Calculated properties

Calculations on Zr7Bi [Fm-3m] with r²SCAN yield an interband ε2 (3 eV) of 16 and an interband ε2 (5 eV) of 8.4.
With r2SCAN with HSE06 band edges, we obtain for a vacancy on the germanium sublattice (VGe) in CaMgGe [Pnma, no. 62] (optimal growth conditions for forming the defect) (remark: further charges may be stable) a formation energy with Fermi level in mid gap of 1.42 eV.
With r²SCAN, we obtain for Zr5Ga [P-62m] a permittivity at 633 nm (ε1) of -5.8 and a permittivity at 633 nm (ε2) of 31.
Calculations on CaZn2F6 [P-31m, no. 162] with a hybrid's calculation of manganese's light (HSE06 ΔSCF on r2SCAN+U's structure, scaled to measurement) yield an energy of Mn²⁺'s emission of 2.087 eV.
Calculations on Mg3FeO4 [P21/m, no. 11] with r2SCAN+U yield a formation energy of -2.63 eV/atom.
With r²SCAN, we obtain for BiMgRuO6 [P-31c] (at 300 K) a median speed (heat carriers along the best direction) of 2.2 km/s and a median lifetime (heat carriers along the best direction) of 11 ps.
With r²SCAN, we obtain for Y2O2(CN2) [P63/mmc] an electrons per atom (filled shells, N 2p) of 4.0 and a band centre from the valence band top (filled shells, N 2p) of -2.91 eV.
With r2SCAN+U, we obtain for CuMn3Fe8O16 [R3m, no. 160] a states at the Fermi level per eV per atom of its element (Cu 3d) of 2.12, a states at the Fermi level per eV per atom of its element (Mn 3d) of 0.010, a states at the Fermi level per eV per atom of its element (Fe 3d) of 0.016 and a states at the Fermi level per eV per atom of its element (O 2p) of 0.087.
Calculations on a neutral Cu interstitial in CdSn3Se4 [R-3m] (32-atom cell) with r2SCAN+SOC yield a computed gap between filled and empty levels of 0.000 eV.
With N12, we obtain for Cd3HgS2Te2 [P3m1] a lowest optical phonon at the zone centre (negative if imaginary) of 20.68 cm⁻¹.
With r²SCAN, we obtain for CuAg4 [I4/mmm, no. 139] a bulk modulus of 111 GPa.
Calculations on A15 Mo3Ir with PBEsol yield a magnetic moment of 0.00 μB/atom.
With r2SCAN with HSE06 band edges, we obtain for a vacancy on the oxygen sublattice (v_O) in α-magnesium pyrovanadate [P21/c, no. 14] (4e site (0.25, 0.14, 0.68)) (remark: further charges may be stable) a unpaired electrons (charge +2) of 0.00, a unpaired electrons (charge +1) of 1 and a unpaired electrons (charge 0) of 0.00.
Calculations on Pt2Sn2SeS [P21] with r²SCAN yield a shear modulus of 64 GPa and a Young's modulus of 163 GPa.
Calculations on half-Heusler HfCoSb with r²SCAN yield a bulk over shear modulus of 1.67, a longitudinal sound speed of 5.03 km/s, a transverse sound speed of 2.90 km/s, a mean sound speed of 3.22 km/s, a Debye temperature of 364 K and a minimum lattice thermal conductivity of 0.87 W/(m K). Experiment gives it a longitudinal speed of sound of 4.703 km/s (half-Heusler, ceramic), a transverse speed of sound of 2.709 km/s (half-Heusler, ceramic) and a Debye temperature of 341 K (from elastic constants, from measured speeds of sound).
Calculations on Pd8PtAu3 [P-1, no. 2] with r²SCAN yield a mean Bader basin volume (Pd) of 14.9 Å³, a mean Bader basin volume (Pt) of 17.0 Å³ and a mean Bader basin volume (Au) of 17.0 Å³.